PBEsol+DMFT predicts that WRh3 (space group #194) has an electronic specific heat coefficient Cel/T of 7.932 mJ/(mol K²). r2SCAN predicts that UCu2P2 (space group #164) has an energy above the hull (EAH) of 0.0 meV per atom, an electronic density of states at the Fermi level N(EF) of 0.28 per eV per atom, a bare electronic specific heat coefficient γ of 3.35 mJ/(mol K²), a crystallographic density Dx of 8.40 g/cc and a ΔEf with SOC of -0.739 eV per atom. a learned potential, quasi-harmonic to first order, at constant pressure, without any electrons' part, on a structure that the potential relaxed and DFT didn't gives Sc2SnS5 (space group #12) a molar heat capacity Cp at 300 K using a machine-learning force field of 180.8 J/(mol K). r2SCAN+rVV10 predicts that Ba2InSbP (space group #11) has an energy above the hull (EAH) of 100 meV per atom, a crystal binding energy relative to isolated atoms of 3.67 eV per atom, an electronic density of states at the Fermi level N(EF) of 0.51 per eV per atom, a bare electronic specific heat coefficient γ of 6.05 mJ/(mol K²), a crystallographic density Dx of 4.96 g/cc and a ΔEf with SOC of -0.989 eV per atom. PBEsol+DMFT predicts that NbVCo10 (space group #12) has an electronic specific heat coefficient Cel/T of 96.90 mJ/(mol K²). PBEsol+DMFT at 600 K with a fixed double counting gives V6AsP (space group #210) (double counting: fixed, bands: pbesol, kelvin: 600) a proportion of states on the magnetic ions at the poorer edge of the DMFT band gap, defined as 0 if the gap is absent or set by a broad band of 0.00 % and an electronic heat capacity coefficient by DMFT of 10.4 mJ/(mol K²). PBEsol+DMFT predicts that V4CrCo3 (space group P4/mmm) (+1% biaxial strain in the (001) plane) has an electronic specific heat coefficient Cel/T of 75.432 mJ/(mol K²). PBEsol+DMFT gives RuCo2Ni2 (space group #166) ((0001) plane strained biaxially by -0.8%) an electronic specific heat coefficient Cel/T of 57.20 mJ/(mol K²). PBEsol+DMFT gives VMn2Si (space group #123) ((001) plane strained biaxially by +3%) an electronic specific heat coefficient Cel/T of 13.964 mJ/(mol K²). PBEsol predicts that HfSSe (space group #62) has a lowest optical-branch frequency at the BZ center (negative for an imaginary mode) of 61.32 cm-1, a mean coefficient of linear thermal expansion at T = 300 K of 9.466 ppm/°C, a Grüneisen parameter at 300 K of 1.244, a Cp at 300 K of 70.56 J/(mol K) and an entropy at 298.15 K of 100.14 J/(mol K). r2SCAN+rVV10 predicts that CaTiSe3 (space group P63/mmc) has an energy above the hull (EAH) of 290 meV per atom, a crystal binding energy relative to isolated atoms of 4.47 eV per atom, an electronic density of states at the Fermi level N(EF) of 0.30 per eV per atom, a bare electronic specific heat coefficient γ of 3.55 mJ/(mol K²) and a crystallographic density Dx of 4.56 g/cc. r2SCAN gives EuHg5 (space group Cmmm) an energy above the hull (EAH) of 7 meV per atom, a crystal binding energy relative to isolated atoms of 1.07 eV per atom, an electronic density of states at the Fermi level N(EF) of 0.49 per eV per atom, a bare electronic specific heat coefficient γ of 6.84 mJ/(mol K²), a crystallographic density Dx of 12.35 g/cc and a ΔEf with SOC of -0.334 eV per atom. r2SCAN gives SrCa3Cu (space group #221) an energy above the hull (EAH) of 46 meV per atom, a crystal binding energy relative to isolated atoms of 2.40 eV per atom, an electronic density of states at the Fermi level N(EF) of 0.56 per eV per atom, a bare electronic specific heat coefficient γ of 6.55 mJ/(mol K²) and a crystallographic density Dx of 2.32 g/cc. PBEsol+DMFT predicts that Hf2FeCo6 (space group #12) ((010) plane strained biaxially by +1%) has an electronic specific heat coefficient Cel/T of 103.95 mJ/(mol K²). r2SCAN predicts that Y2Se2S (space group #63) has a vibrational entropy at 50 K of 19.5 J/(mol K), a vibrational entropy at 100 K of 62.5 J/(mol K), a vibrational entropy at 200 K of 130.5 J/(mol K), a vibrational entropy at 298 K of 176.5 J/(mol K), a vibrational entropy at 600 K of 261.0 J/(mol K) and a vibrational entropy at 1000 K of 324.5 J/(mol K). PBEsol+DMFT predicts that manganese tetraboride (MnB4) (space group #58) (uniaxial strain ε = -1.5% along [001]) has an electronic specific heat coefficient Cel/T of 8.090 mJ/(mol K²). r2SCAN predicts that Ti6IrPt (space group #200) has an energy above the hull (EAH) of 0.0 meV per atom, a crystal binding energy relative to isolated atoms of 5.77 eV per atom, an electronic density of states at the Fermi level N(EF) of 0.74 per eV per atom, a bare electronic specific heat coefficient γ of 14.00 mJ/(mol K²), a crystallographic density Dx of 8.86 g/cc and a ΔEf with SOC of -0.665 eV per atom. r2SCAN predicts that double perovskite SFRO (Sr2FeReO6) (space group #87) has an energy above the hull (EAH) of 0.0 meV per atom, a crystal binding energy relative to isolated atoms of 5.71 eV per atom, an electronic density of states at the Fermi level N(EF) of 0.26 per eV per atom, a bare electronic specific heat coefficient γ of 6.2 mJ/(mol K²), a crystallographic density Dx of 6.98 g/cc and a ΔEf with SOC of -2.425 eV per atom. r2SCAN+rVV10 predicts that monoclinic TaS3 (space group P21/m) has a vibrational entropy at 50 K of 8.8 J/(mol K), a vibrational entropy at 100 K of 28.4 J/(mol K), a vibrational entropy at 200 K of 69.6 J/(mol K), a vibrational entropy at 298 K of 102.0 J/(mol K), a vibrational entropy at 600 K of 166.8 J/(mol K) and a vibrational entropy at 1000 K of 216.8 J/(mol K). r2SCAN predicts that Zr4NiGe (space group #124) has an energy above the hull (EAH) of 44 meV per atom, a crystal binding energy relative to isolated atoms of 5.73 eV per atom, an electronic density of states at the Fermi level N(EF) of 0.86 per eV per atom, a bare electronic specific heat coefficient γ of 12.18 mJ/(mol K²) and a crystallographic density Dx of 7.10 g/cc. r2SCAN, harmonic, at constant volume predicts that aluminium titanate (Al2TiO5) (space group #15) has a r2SCAN harmonic phonon heat capacity at 298 K of 135.2 J/(mol K). In the lab, Al2TiO5 (Cmcm) shows a heat capacity of 130 J/(mol K) (ceramic, 298 K). PBEsol predicts that Al4CuIr (space group I422) has a mean coefficient of linear thermal expansion at T = 300 K of 10.88 ppm/°C, a Grüneisen parameter at 300 K of 1.760, a Cp at 300 K of 140.82 J/(mol K) and an entropy at 298.15 K of 173.70 J/(mol K). PET-OMAD-S (machine-learned potential) predicts that gallium(III) nitride (GaN) (space group #36) has a mean coefficient of linear thermal expansion at T = 300 K of 4.123 ppm/°C, a Grüneisen parameter at 300 K of 0.861, a Cp at 300 K of 35.96 J/(mol K) and an entropy at 298.15 K of 33.86 J/(mol K). Experimentally, GaN (P63mc) has a heat capacity of 35.4 J/(mol K) (single crystal, 298 K, DSC) and a standard entropy of 36.5 J/(mol K) (powder, 298 K, heat-capacity calorimetry). Experimentally, GaN (hexagonal, P63mc) has a linear thermal expansion coefficient of 5.59 10⁻⁶/K. PBEsol predicts that CoAl2 (space group #139) has a lowest optical-branch frequency at the BZ center (negative for an imaginary mode) of 232.8 cm-1, a mean coefficient of linear thermal expansion at T = 300 K of 11.18 ppm/°C, a Grüneisen parameter at 300 K of 1.747, a Cp at 300 K of 67.23 J/(mol K) and an entropy at 298.15 K of 70.47 J/(mol K). r2SCAN gives Ba2PtCu3Sb4 (space group P-4m2) an energy above the hull (EAH) of 63 meV per atom, a crystal binding energy relative to isolated atoms of 3.76 eV per atom, an electronic density of states at the Fermi level N(EF) of 0.40 per eV per atom, a bare electronic specific heat coefficient γ of 9.4 mJ/(mol K²), a crystallographic density Dx of 7.99 g/cc and a ΔEf with SOC of -0.593 eV per atom. PBEsol+DMFT gives La2RuIr3 (space group #194) an electronic specific heat coefficient Cel/T of 11.934 mJ/(mol K²). r2SCAN predicts that Zr2CoPdZn (space group P21/m) has an energy above the hull (EAH) of 69 meV per atom, a crystal binding energy relative to isolated atoms of 4.75 eV per atom, an electronic density of states at the Fermi level N(EF) of 0.56 per eV per atom, a bare electronic specific heat coefficient γ of 6.60 mJ/(mol K²) and a crystallographic density Dx of 8.10 g/cc. r2SCAN gives YSc2Ir9 (space group R-3m) an energy above the hull (EAH) of 74 meV per atom, a crystal binding energy relative to isolated atoms of 6.95 eV per atom, an electronic density of states at the Fermi level N(EF) of 1.06 per eV per atom, a bare electronic specific heat coefficient γ of 30.0 mJ/(mol K²), a crystallographic density Dx of 15.66 g/cc and a ΔEf with SOC of -0.613 eV per atom. r2SCAN predicts that InSnP14 (space group #62) has a crystal binding energy relative to isolated atoms of 3.33 eV per atom, an electronic density of states at the Fermi level N(EF) of 0.34 per eV per atom, a bare electronic specific heat coefficient γ of 13.0 mJ/(mol K²), a crystallographic density Dx of 3.09 g/cc and a ΔEf with SOC of -0.018 eV per atom. r2SCAN predicts that CaFe2Ga9 (space group P6/mmm) has an energy above the hull (EAH) of 55 meV per atom, a crystal binding energy relative to isolated atoms of 3.26 eV per atom, an electronic density of states at the Fermi level N(EF) of 0.16 per eV per atom, a bare electronic specific heat coefficient γ of 4.4 mJ/(mol K²) and a crystallographic density Dx of 6.42 g/cc. PBEsol, harmonic gives CaNi2O4 (space group Pnma) a top-to-bottom frequency ratio of the lowest-lying gap in the PBEsol phonon spectrum (1 when there is no gap) of 1, a PBEsol zero-point energy of 63.2 meV per atom, a vibrational entropy at 298 K (PBEsol) of 123.2 J/(mol K) and a harmonic volumetric specific heat at 298 K calculated with PBEsol of 3.43 MJ/(m³·K). r2SCAN gives Hf6IrN4 (space group #63) an energy above the hull (EAH) of 33 meV per atom, a crystal binding energy relative to isolated atoms of 7.47 eV per atom, an electronic density of states at the Fermi level N(EF) of 0.33 per eV per atom, a bare electronic specific heat coefficient γ of 8.6 mJ/(mol K²), a crystallographic density Dx of 14.47 g/cc and a ΔEf with SOC of -1.608 eV per atom.